Simulation summary

BaMnVF7 (C2/c) / r²SCAN+U / cell volume per atom 13.3 Å³ per atom
Al3 As2 Sb1 (P3m1, No. 156), ε$_{biax}$ = +1% in the (0001) plane / GGA-PBEsol / cell volume per atom 25.3 Å³ per atom
potassium selenocyanate (P2$_{1}$/c, No. 14) / r²SCAN+rVV10 / cell volume per atom 23.2 Å³ per atom
Br2 Cl1 I3 Rb2 W1 (Cm, No. 8) / GGA-PBEsol / cell volume per atom 34.4 Å³ per atom
Cd2 Si1 Te4 (I$\bar{4}$2m, No. 121) / PET-MAD-S 1.6+D3(BJ) (machine-learned potential) / cell volume per atom 33.8 Å³ per atom
Co3 Cu1 Ge4 (Pm, No. 6) / GGA-PBEsol / cell volume per atom 13.1 Å³ per atom
Al2 As1 In2 N2 P1 (Pmm2, No. 25) / r²SCAN / cell volume per atom 17.8 Å³ per atom
Ga2 O6 Pb3 (I4/mmm, No. 139) / GGA-PBEsol / cell volume per atom 14.0 Å³ per atom
Zn2Hg2SSeTe2 (Fmm2) / HSE / cell volume per atom 28.1 Å³ per atom
LaNbO4 (P4/nbm) / r²SCAN / cell volume per atom 13.9 Å³ per atom [observed: LaNbO4 (C2/c): volume = 13.85 Å³/atom (diffraction)]
Ba2Co2OSe2F2 (I4/mmm) / HSE / cell volume per atom 19.0 Å³ per atom
Fr4 Hg1 P2 (C2/m, No. 12) / r²SCAN / cell volume per atom 47.4 Å³ per atom
Br2 I3 K3 Na2 (I4/mmm, No. 139) / r²SCAN+rVV10 / cell volume per atom 39.7 Å³ per atom
Sn2HfF8 (C2/m), +1.5% biaxial strain in the (001) plane / SCAN+rVV10 (remark: doubtful: it relaxed to a cell whose proportions differ from the given one's by over 8%) / cell volume per atom 16.4 Å³ per atom
F4 La1 Rb1 (P4/mmm, No. 123) / GGA-PBEsol / cell volume per atom 17.9 Å³ per atom [observed: F4 La1 Rb1 (Pnma): volume = 16.84 Å³/atom (295 K, diffraction)]
Li2 Na1 Se9 (Imm2, No. 44) / HSEsol / cell volume per atom 22.7 Å³ per atom